DFT results

Zr₃Ti (Pm3̄m)
functional: HSE06
density of states within about 0.2 eV of the Fermi level: 1.194 states/eV per atom
mean Fermi velocity: 4.605 10⁵ m/s

Ir₃Ca₂As (R3̄m)
functional: r2SCAN
density of states within about 0.2 eV of the Fermi level: 0.468 states/eV per atom

NbF₄ (I4/mmm), uniaxial strain ε = -1% along [100]
functional: HSE06
density of states within about 0.2 eV of the Fermi level: 0.249 states/eV per atom

In₂CuNi₂ (P3m1), (112̄0) surface plane, 4.2-Å-thick slab
functional: PBEsol
density of states within about 0.2 eV of the Fermi level: 0.690 states/eV per atom

Pd₂ZrCa (P4/mmm)
functional: PBEsol
density of states within about 0.2 eV of the Fermi level: 0.639 states/eV per atom
shear modulus (Hill average): 32.77 GPa
Young's modulus (Hill average): 87.14 GPa
elastic constant C11: 130.4 GPa
elastic constant C12: 80.45 GPa
elastic constant C13: 54.61 GPa

Ag, uniaxial strain ε = +2% along [110]
functional: r2SCAN
density of states within about 0.2 eV of the Fermi level: 0.259 states/eV per atom
mean Fermi velocity: 14.70 10⁵ m/s
Drude plasma energy (mean over directions): 9.320 eV
resistivity times mean free path, ρλ (mean over directions): 8.535 10⁻¹⁶ Ω m²
energy relative to the unstrained cell: 1.650 meV/atom
uniaxial stress, positive in tension: 1.598 GPa
observed: unstrained Ag (Fm-3m): plasma energy = 9.01 eV (Drude fit by eye to infrared optical constants)

HfNbTa2C4 (P2/m)
functional: WC
density of states within about 0.2 eV of the Fermi level: 0.330 states/eV per atom

L12 Al₃U, uniaxial strain ε = +0.75% along [001]
functional: TM
remark: not the ground state
density of states within about 0.2 eV of the Fermi level: 0.998 states/eV per atom
spin polarisation near the Fermi level: 54.05 %
largest spin moment on one atom: 2.071 μB
energy relative to the unstrained cell: 0.371 meV/atom
uniaxial stress, positive in tension: 0.930 GPa

Li2AuIn (F-43m)
functional: LDA
density of states within about 0.2 eV of the Fermi level: 0.295 states/eV per atom
mean Fermi velocity: 10.78 10⁵ m/s

AgTi4SnC2 (P-6m2)
functional: r²SCAN+rVV10
density of states within about 0.2 eV of the Fermi level: 0.573 states/eV per atom

SrCaSi4 (P-3m1)
functional: r²SCAN-L
density of states within about 0.2 eV of the Fermi level: 0.156 states/eV per atom

RuBaAs (P4/nmm)
functional: HSE06+D3(BJ)
density of states within about 0.2 eV of the Fermi level: 0.585 states/eV per atom
shear modulus (Hill average): 23.15 GPa
Young's modulus (Hill average): 57.25 GPa
elastic constant C11: 134.3 GPa
elastic constant C12: 32.55 GPa
elastic constant C13: 15.99 GPa

PtV₃B₄ (Pmmm)
functional: LDA
density of states within about 0.2 eV of the Fermi level: 0.819 states/eV per atom

Cr2NbWN4 (P3m1), +1.6% biaxial strain in the (0001) plane
functional: HSE06
density of states within about 0.2 eV of the Fermi level: 0.214 states/eV per atom

Nb₄Ta₃ (I4/mmm), -1.5% equibiaxial strain in (110)
functional: HSE06
density of states within about 0.2 eV of the Fermi level: 1.142 states/eV per atom
energy relative to the unstrained cell: 5.593 meV/atom
mean in-plane stress, positive in tension: -3.319 GPa

AgPd5AlGa (I4mm)
functional: PBEsol
density of states within about 0.2 eV of the Fermi level: 0.375 states/eV per atom

InTaZr₂ (P4/mmm)
functional: HSE06
density of states within about 0.2 eV of the Fermi level: 0.704 states/eV per atom
mean Fermi velocity: 4.311 10⁵ m/s
shear modulus (Hill average): 43.47 GPa
Young's modulus (Hill average): 115.9 GPa
elastic constant C11: 146.8 GPa
elastic constant C12: 123.7 GPa

α-AuTi, (1 0 0) surface plane, 8.3-Å-thick slab
functional: HSE06
density of states within about 0.2 eV of the Fermi level: 0.702 states/eV per atom

ZnAg₄Ca₅ (P4/mmm)
functional: optB88-vdW
density of states within about 0.2 eV of the Fermi level: 0.743 states/eV per atom

SrTiPt2Ga (I-4m2)
functional: WC
density of states within about 0.2 eV of the Fermi level: 1.020 states/eV per atom

CoSnGe (F4̄3m)
functional: optB88-vdW
density of states within about 0.2 eV of the Fermi level: 0.542 states/eV per atom
mean Fermi velocity: 5.465 10⁵ m/s

ScPd2Ga (P63/mmc)
functional: HSEsol
density of states within about 0.2 eV of the Fermi level: 0.559 states/eV per atom

B₂Al₂NP₃ (P3m1), uniaxial strain ε = -1% along [112̄0]
functional: AM05
density of states within about 0.2 eV of the Fermi level: 0.096 states/eV per atom

FeMn₃Y₂Si₄ (P4̄m2), [001]–[110] shear strain: +1.5%
functional: r2SCAN
remark: doubtful: the run may have ended in a false, metastable or unconverged electronic or spin state
density of states within about 0.2 eV of the Fermi level: 0.530 states/eV per atom
spin polarisation near the Fermi level: -32.77 %
largest spin moment on one atom: 2.495 μB

ZrO (P6̄2m), same cell size and shape as TiO
functional: r²SCAN+SOC
density of states within about 0.2 eV of the Fermi level: 0.041 states/eV per atom

PtFeSi (P6₃/mmc)
functional: mBEEF
density of states within about 0.2 eV of the Fermi level: 0.644 states/eV per atom
spin polarisation near the Fermi level: -61.17 %
largest spin moment on one atom: 2.828 μB

Pd₄CdSc (F4̄3m)
functional: mBEEF
density of states within about 0.2 eV of the Fermi level: 0.386 states/eV per atom

Ti₃ZrC₂S₂ (P3m1), (112̄0) surface plane, 8.1-Å-thick slab
functional: LDA
density of states within about 0.2 eV of the Fermi level: 0.501 states/eV per atom

SnNi₈ (I4/mmm), +1.5% equibiaxial strain in (001)
functional: PBEsol
density of states within about 0.2 eV of the Fermi level: 1.463 states/eV per atom
spin polarisation near the Fermi level: -53.77 %
largest spin moment on one atom: 0.394 μB
energy relative to the unstrained cell: 3.586 meV/atom
mean in-plane stress, positive in tension: 3.238 GPa

Mg4Cu3Ga (P4/mmm), on the lattice of Mg4Au3Ga
functional: r²SCAN+SOC
remark: doubtful
density of states within about 0.2 eV of the Fermi level: 0.319 states/eV per atom

WNi4Al3 (I4/mmm)
functional: r²SCAN+rVV10
density of states within about 0.2 eV of the Fermi level: 0.499 states/eV per atom

Nb₆Ti₂Zr (C2/m), (0 0 1) surface plane, 14.0-Å-thick slab
functional: r2SCAN
density of states within about 0.2 eV of the Fermi level: 1.507 states/eV per atom